At the DFT (PBEsol) level, post-perovskite PtCaO3 shows a mean linear thermal expansion coefficient at 300 K of 7.513 10⁻⁶/K, a mean Grüneisen parameter at 300 K of 1.336, a heat capacity at constant pressure at 300 K of 95.60 J/(mol K) and an entropy at 298.15 K of 90.90 J/(mol K). Experimentally, it has a Grüneisen parameter of 1.16 (291 K, expansion and compression by neutron powder diffraction).

At the PBEsol+DMFT level, Ag2Cu3Ni6Ir (space group #71) shows an electronic heat capacity coefficient γ of 85.92 mJ/(mol K²).

According to PBEsol+DMFT, Zn3Ru2Y (space group #191) has an electronic heat capacity coefficient γ of 11.442 mJ/(mol K²).

According to PBEsol+DMFT, CuV (space group #123) has an electronic heat capacity coefficient γ of 6.978 mJ/(mol K²).

At the r2SCAN meta-GGA level, Y3Co2Si4 (space group C2/m) shows an energy above hull of 76 meV/atom, a cohesive energy of 5.24 eV/atom, a states at Fermi level of 0.45 per eV per atom, an unenhanced Sommerfeld coefficient of 9.63 mJ/(mol K²) and a density of 5.18 g/cm³.

At the PBEsol+DMFT level, the (101) facet of FeNaP (space group #129) (13.1 Å slab) shows an electronic heat capacity coefficient γ of 8.202 mJ/(mol K²).

According to r2SCAN meta-GGA, CoMg4Y (space group #51) has an energy above hull of 89 meV/atom, a cohesive energy of 2.60 eV/atom, a states at Fermi level of 0.41 per eV per atom, an unenhanced Sommerfeld coefficient of 5.82 mJ/(mol K²) and a density of 3.13 g/cm³.

At the r2SCAN meta-GGA level, Rh4MnY2P3 (space group #115) shows an energy above hull of 44 meV/atom, a cohesive energy of 5.46 eV/atom, a states at Fermi level of 0.47 per eV per atom, an unenhanced Sommerfeld coefficient of 11.2 mJ/(mol K²) and a density of 7.63 g/cm³.

According to PBEsol+DMFT, FeCo4Mn (space group P6/mmm) (+2.4% uniaxial strain along [0001]) has an electronic heat capacity coefficient γ of 77.10 mJ/(mol K²).

According to r2SCAN meta-GGA, Pa4K3O12 (space group #229) has an energy above hull of 85 meV/atom, a cohesive energy of 6.57 eV/atom, a states at Fermi level of 0.43 per eV per atom, an unenhanced Sommerfeld coefficient of 19.0 mJ/(mol K²), a density of 6.33 g/cm³ and a formation energy with spin-orbit coupling of -3.341 eV/atom.

At the PBEsol+DMFT level, L12 Co3Ti (-3% biaxial strain parallel to (110)) shows an electronic heat capacity coefficient γ of 19.868 mJ/(mol K²).

According to r2SCAN meta-GGA, Ag2Hf3 (space group #139) has an energy above hull of 74 meV/atom, a cohesive energy of 5.00 eV/atom, a states at Fermi level of 0.90 per eV per atom, an unenhanced Sommerfeld coefficient of 10.60 mJ/(mol K²), a density of 12.53 g/cm³ and a formation energy with spin-orbit coupling of -0.034 eV/atom.